tetragonal As2 B3 Sb1 (space group I$\bar{4}$m2) was studied in PET-OMAD-S (machine-learned potential), where its lowest zone-centre optic mode frequency (negative when imaginary) equals 122.3 1/cm, its mean linear expansion coefficient α at 300 K equals 4.061 ppm/K, its CTE perpendicular to c at 300 K equals 3.233 ppm/K, its linear thermal expansivity along c at 300 K equals 5.717 ppm/K, its Grüneisen parameter at 300 K equals 0.734 and its C$_{P}$(T = 300 K) equals 108.06 J/(mol K).
Ca3NSb (space group Pm-3m) was studied in PET-OMAD-S (machine-learned potential), where its lowest zone-centre optic mode frequency (negative when imaginary) equals 116.0 1/cm, its mean linear expansion coefficient α at 300 K equals 12.75 ppm/K, its Grüneisen parameter at 300 K equals 1.350, its C$_{P}$(T = 300 K) equals 114.90 J/(mol K) and its entropy S at T = 298.15 K equals 151.65 J/(mol K).
Within PET-OMAD-S (machine-learned potential), In2PAs (space group P-4m2) is found to have a lowest zone-centre optic mode frequency (negative when imaginary) of 57.96 1/cm, a mean linear expansion coefficient α at 300 K of 4.720 ppm/K, a Grüneisen parameter at 300 K of 0.581, a C$_{P}$(T = 300 K) of 93.16 J/(mol K) and an entropy S at T = 298.15 K of 143.12 J/(mol K).
Within DFT-PBEsol, delafossite CuGaO2 (space group R-3m) is found to have a lowest zone-centre optic mode frequency (negative when imaginary) of 130.6 1/cm, a mean linear expansion coefficient α at 300 K of 6.899 ppm/K, a CTE perpendicular to c at 300 K of 9.283 ppm/K, a linear thermal expansivity along c at 300 K of 2.132 ppm/K, a Grüneisen parameter at 300 K of 1.107 and a C$_{P}$(T = 300 K) of 78.20 J/(mol K).
rhombohedral ordered Sn$_{0.25}$Si$_{0.75}$ (space group R3m) was studied in DFT-PBEsol, where its lowest zone-centre optic mode frequency (negative when imaginary) equals 73.71 1/cm, its mean linear expansion coefficient α at 300 K equals 3.839 ppm/K, its CTE perpendicular to c at 300 K equals 3.831 ppm/K, its linear thermal expansivity along c at 300 K equals 3.856 ppm/K, its Grüneisen parameter at 300 K equals 0.560 and its C$_{P}$(T = 300 K) equals 21.40 J/(mol K).
In the lab, PtBi2 (α) shows a linear thermal expansion coefficient of 11 10⁻⁶/K (293 K). Within DFT-PBEsol, pyrite-type platinum dibismuthide (PtBi2) is found to have a lowest zone-centre optic mode frequency (negative when imaginary) of 41.74 1/cm, a mean linear expansion coefficient α at 300 K of 10.47 ppm/K, a Grüneisen parameter at 300 K of 1.852, a C$_{P}$(T = 300 K) of 75.33 J/(mol K) and an entropy S at T = 298.15 K of 139.62 J/(mol K).
In2PN (space group R3m) was studied in PET-OMAD-S (machine-learned potential), where its lowest zone-centre optic mode frequency (negative when imaginary) equals 62.27 1/cm, its mean linear expansion coefficient α at 300 K equals 4.893 ppm/K, its CTE perpendicular to c at 300 K equals 5.856 ppm/K, its linear thermal expansivity along c at 300 K equals 2.966 ppm/K, its Grüneisen parameter at 300 K equals 0.702 and its C$_{P}$(T = 300 K) equals 86.52 J/(mol K).
When TiH2 (Fm-3m) at ambient pressure is measured, the linear thermal expansion coefficient is 12.53 10⁻⁶/K (powder, 303 to 673 K, in-situ EXAFS). When TiH2 (I4/mmm) at ambient pressure is measured, the heat capacity is 30.3 J/(mol K) (298.15 K) and the standard entropy is 29.7 J/(mol K) (298.15 K). epsilon-TiH2 (space group I4/mmm) (at 6 GPa) was studied in PET-OMAD-S (machine-learned potential), where its lowest zone-centre optic mode frequency (negative when imaginary) equals 1199 1/cm, its mean linear expansion coefficient α at 300 K equals 5.428 ppm/K, its Grüneisen parameter at 300 K equals 1.259, its C$_{P}$(T = 300 K) equals 26.547 J/(mol K) and its entropy S at T = 298.15 K equals 26.421 J/(mol K).
Within PET-OMAD-S (machine-learned potential), rhombohedral palladium magnesium fluoride (PdMgF$_{6}$) (space group R$\bar{3}$) is found to have a lowest zone-centre optic mode frequency (negative when imaginary) of 130.0 1/cm, a mean linear expansion coefficient α at 300 K of 24.36 ppm/K, a Grüneisen parameter at 300 K of 0.775, a C$_{P}$(T = 300 K) of 164.40 J/(mol K) and an entropy S at T = 298.15 K of 175.44 J/(mol K).
Within PET-OMAD-S (machine-learned potential), SiGe (space group R-3m) is found to have a lowest zone-centre optic mode frequency (negative when imaginary) of 76.42 1/cm, a mean linear expansion coefficient α at 300 K of 4.401 ppm/K, a CTE perpendicular to c at 300 K of 2.925 ppm/K, a linear thermal expansivity along c at 300 K of 7.352 ppm/K, a Grüneisen parameter at 300 K of 0.593 and a C$_{P}$(T = 300 K) of 43.52 J/(mol K).
Within PET-OMAD-S (machine-learned potential), antifluorite potassium selenide (K2Se) is found to have a lowest zone-centre optic mode frequency (negative when imaginary) of 115.8 1/cm, a mean linear expansion coefficient α at 300 K of 30.83 ppm/K, a Grüneisen parameter at 300 K of 1.415, a C$_{P}$(T = 300 K) of 76.23 J/(mol K) and an entropy S at T = 298.15 K of 135.93 J/(mol K).
TiAl3-type TlPd$_{3}$ (space group I4/mmm) was studied in DFT-PBEsol, where its lowest zone-centre optic mode frequency (negative when imaginary) equals 120.7 1/cm, its mean linear expansion coefficient α at 300 K equals 12.90 ppm/K, its Grüneisen parameter at 300 K equals 2.539, its C$_{P}$(T = 300 K) equals 100.80 J/(mol K) and its entropy S at T = 298.15 K equals 161.80 J/(mol K).
NbPd2 (space group Immm) was studied in DFT-PBEsol, where its lowest zone-centre optic mode frequency (negative when imaginary) equals 136.9 1/cm, its mean linear expansion coefficient α at 300 K equals 8.694 ppm/K, its Grüneisen parameter at 300 K equals 2.199, its C$_{P}$(T = 300 K) equals 73.71 J/(mol K) and its entropy S at T = 298.15 K equals 101.73 J/(mol K).
trigonal intermetallic Ru$_{2}$Ir (space group P$\bar{3}$m1) was studied in DFT-PBEsol, where its lowest zone-centre optic mode frequency (negative when imaginary) equals 109.8 1/cm, its mean linear expansion coefficient α at 300 K equals 6.641 ppm/K, its CTE perpendicular to c at 300 K equals 6.828 ppm/K, its linear thermal expansivity along c at 300 K equals 6.267 ppm/K, its Grüneisen parameter at 300 K equals 2.428 and its C$_{P}$(T = 300 K) equals 73.59 J/(mol K).
BAl3As4 (space group R3m) was studied in PET-OMAD-S (machine-learned potential), where its lowest zone-centre optic mode frequency (negative when imaginary) equals 53.54 1/cm, its mean linear expansion coefficient α at 300 K equals 4.432 ppm/K, its CTE perpendicular to c at 300 K equals 5.862 ppm/K, its linear thermal expansivity along c at 300 K equals 1.573 ppm/K, its Grüneisen parameter at 300 K equals 0.587 and its C$_{P}$(T = 300 K) equals 172.08 J/(mol K).
alpha-magnesium bismuthide (Mg3Bi2) (space group P$\bar{3}$m1) was studied in PET-OMAD-S (machine-learned potential), where its lowest zone-centre optic mode frequency (negative when imaginary) equals 54.93 1/cm, its mean linear expansion coefficient α at 300 K equals 15.87 ppm/K, its CTE perpendicular to c at 300 K equals 5.816 ppm/K, its linear thermal expansivity along c at 300 K equals 35.97 ppm/K, its Grüneisen parameter at 300 K equals 1.279 and its C$_{P}$(T = 300 K) equals 121.95 J/(mol K).
Within PET-OMAD-S (machine-learned potential), tetragonal ordered Ga$_{0.5}$Al$_{0.5}$P (space group P$\bar{4}$m2) is found to have a lowest zone-centre optic mode frequency (negative when imaginary) of 87.73 1/cm, a mean linear expansion coefficient α at 300 K of 3.848 ppm/K, a Grüneisen parameter at 300 K of 0.532, a C$_{P}$(T = 300 K) of 42.76 J/(mol K) and an entropy S at T = 298.15 K of 48.64 J/(mol K).
Within DFT-PBEsol, tetragonal cadmium zinc oxide (CdZn$_{2}$O$_{3}$) (space group I$\bar{4}$m2) is found to have a lowest zone-centre optic mode frequency (negative when imaginary) of 72.45 1/cm, a mean linear expansion coefficient α at 300 K of 2.909 ppm/K, a Grüneisen parameter at 300 K of 0.438, a C$_{P}$(T = 300 K) of 123.54 J/(mol K) and an entropy S at T = 298.15 K of 149.82 J/(mol K).
Within DFT-PBEsol, cubic lithium copper germanide (LiCu$_{2}$Ge) (space group Fm$\bar{3}$m) is found to have a lowest zone-centre optic mode frequency (negative when imaginary) of 127.5 1/cm, a mean linear expansion coefficient α at 300 K of 20.73 ppm/K, a Grüneisen parameter at 300 K of 2.114, a C$_{P}$(T = 300 K) of 94.48 J/(mol K) and an entropy S at T = 298.15 K of 128.48 J/(mol K).
tetragonal B1 Ga1 P2 (space group P$\bar{4}$m2) was studied in DFT-PBEsol, where its lowest zone-centre optic mode frequency (negative when imaginary) equals 162.7 1/cm, its mean linear expansion coefficient α at 300 K equals 4.239 ppm/K, its CTE perpendicular to c at 300 K equals 3.962 ppm/K, its linear thermal expansivity along c at 300 K equals 4.795 ppm/K, its Grüneisen parameter at 300 K equals 0.724 and its C$_{P}$(T = 300 K) equals 76.64 J/(mol K).
Experiment gives MgAgSb (F-43m) at ambient pressure a linear thermal expansion coefficient of 21 10⁻⁶/K (300 to 693 K, high-temperature powder X-ray diffraction). Within DFT-PBEsol, half-Heusler magnesium silver antimonide (MgAgSb) (pressurized to 3 GPa) is found to have a lowest zone-centre optic mode frequency (negative when imaginary) of 150.3 1/cm, a mean linear expansion coefficient α at 300 K of 13.07 ppm/K, a Grüneisen parameter at 300 K of 1.742, a C$_{P}$(T = 300 K) of 73.29 J/(mol K) and an entropy S at T = 298.15 K of 113.67 J/(mol K).
Experiment gives CuGaSe2 (I-42d) a linear thermal expansion coefficient of 13.1 10⁻⁶/K (in the basal plane, 295 K). Within PET-OMAD-S (machine-learned potential), chalcopyrite copper gallium diselenide (CuGaSe2) is found to have a lowest zone-centre optic mode frequency (negative when imaginary) of 59.58 1/cm, a mean linear expansion coefficient α at 300 K of 8.160 ppm/K, a Grüneisen parameter at 300 K of 0.895, a C$_{P}$(T = 300 K) of 95.24 J/(mol K) and an entropy S at T = 298.15 K of 147.56 J/(mol K).
L12 NbIr$_{3}$ was studied in PET-OMAD-S (machine-learned potential), where its lowest zone-centre optic mode frequency (negative when imaginary) equals 136.0 1/cm, its mean linear expansion coefficient α at 300 K equals 6.015 ppm/K, its Grüneisen parameter at 300 K equals 2.034, its C$_{P}$(T = 300 K) equals 96.24 J/(mol K) and its entropy S at T = 298.15 K equals 135.32 J/(mol K).
Within PET-OMAD-S (machine-learned potential), L12 ZrIr3 (space group Pm-3m) is found to have a lowest zone-centre optic mode frequency (negative when imaginary) of 137.8 1/cm, a mean linear expansion coefficient α at 300 K of 7.088 ppm/K, a Grüneisen parameter at 300 K of 2.143, a C$_{P}$(T = 300 K) of 96.64 J/(mol K) and an entropy S at T = 298.15 K of 139.60 J/(mol K).
half-Heusler NbRuSb (space group F-43m) was studied in DFT-PBEsol, where its lowest zone-centre optic mode frequency (negative when imaginary) equals 189.0 1/cm, its mean linear expansion coefficient α at 300 K equals 5.875 ppm/K, its Grüneisen parameter at 300 K equals 1.626, its C$_{P}$(T = 300 K) equals 70.41 J/(mol K) and its entropy S at T = 298.15 K equals 91.20 J/(mol K).
When NbAs (Weyl semimetal phase, I41md) at ambient pressure is measured, the heat capacity is 46.08 J/(mol K) (single crystal, 300 K, thermal relaxation calorimetry). Within DFT-PBEsol, tetragonal niobium arsenide (NbAs) (space group I4$_{1}$md) (pressurized to 2.5 GPa) is found to have a lowest zone-centre optic mode frequency (negative when imaginary) of 152.5 1/cm, a mean linear expansion coefficient α at 300 K of 5.784 ppm/K, a Grüneisen parameter at 300 K of 1.454, a C$_{P}$(T = 300 K) of 45.72 J/(mol K) and an entropy S at T = 298.15 K of 52.70 J/(mol K).
In experiments on MgH2 (P42/mnm), the heat capacity is 35.4 J/(mol K) (298.15 K, evaluated compilation). Within PET-OMAD-S (machine-learned potential), alpha-magnesium hydride (MgH2) is found to have a lowest zone-centre optic mode frequency (negative when imaginary) of 177.3 1/cm, a mean linear expansion coefficient α at 300 K of 6.846 ppm/K, a CTE perpendicular to c at 300 K of 4.652 ppm/K, a linear thermal expansivity along c at 300 K of 11.23 ppm/K, a Grüneisen parameter at 300 K of 0.541 and a C$_{P}$(T = 300 K) of 36.00 J/(mol K).
In the lab, FeS2 (Pa-3) shows a linear thermal expansion coefficient of 8.78 10⁻⁶/K (cubic, 298 K, X-ray camera), a Grüneisen parameter of 1.5 (at normal volume (V/V0 = 1)), a heat capacity of 62.2 J/(mol K) (pyrite, 298.15 K) and a standard entropy of 52.93 J/(mol K) (298 K). Within PET-OMAD-S (machine-learned potential), pyrite iron disulfide (FeS2) (space group Pa$\bar{3}$) is found to have a lowest zone-centre optic mode frequency (negative when imaginary) of 199.8 1/cm, a mean linear expansion coefficient α at 300 K of 8.553 ppm/K, a Grüneisen parameter at 300 K of 1.593, a C$_{P}$(T = 300 K) of 62.04 J/(mol K) and an entropy S at T = 298.15 K of 52.65 J/(mol K).
In4P3Bi (space group P-43m) was studied in DFT-PBEsol, where its lowest zone-centre optic mode frequency (negative when imaginary) equals 45.02 1/cm, its mean linear expansion coefficient α at 300 K equals 4.947 ppm/K, its Grüneisen parameter at 300 K equals 0.602, its C$_{P}$(T = 300 K) equals 186.56 J/(mol K) and its entropy S at T = 298.15 K equals 298.08 J/(mol K).
L12 Pt3Sc (space group Pm-3m) was studied in DFT-PBEsol, where its lowest zone-centre optic mode frequency (negative when imaginary) equals 125.9 1/cm, its mean linear expansion coefficient α at 300 K equals 8.753 ppm/K, its Grüneisen parameter at 300 K equals 2.301, its C$_{P}$(T = 300 K) equals 98.44 J/(mol K) and its entropy S at T = 298.15 K equals 142.44 J/(mol K).
rhombohedral Al1 B1 N2 (space group R3m) was studied in PET-OMAD-S (machine-learned potential), where its lowest zone-centre optic mode frequency (negative when imaginary) equals 305.1 1/cm, its mean linear expansion coefficient α at 300 K equals 4.737 ppm/K, its CTE perpendicular to c at 300 K equals 7.462 ppm/K, its linear thermal expansivity along c at 300 K equals -0.713 ppm/K, its Grüneisen parameter at 300 K equals 1.317 and its C$_{P}$(T = 300 K) equals 53.04 J/(mol K).
Within PET-OMAD-S (machine-learned potential), tetragonal indium gallium aluminum antimonide (In$_{2}$GaAlSb$_{4}$) (space group P$\bar{4}$2m) is found to have a lowest zone-centre optic mode frequency (negative when imaginary) of 41.67 1/cm, a mean linear expansion coefficient α at 300 K of 0.179 ppm/K, a Grüneisen parameter at 300 K of 0.019, a C$_{P}$(T = 300 K) of 190.32 J/(mol K) and an entropy S at T = 298.15 K of 324.72 J/(mol K).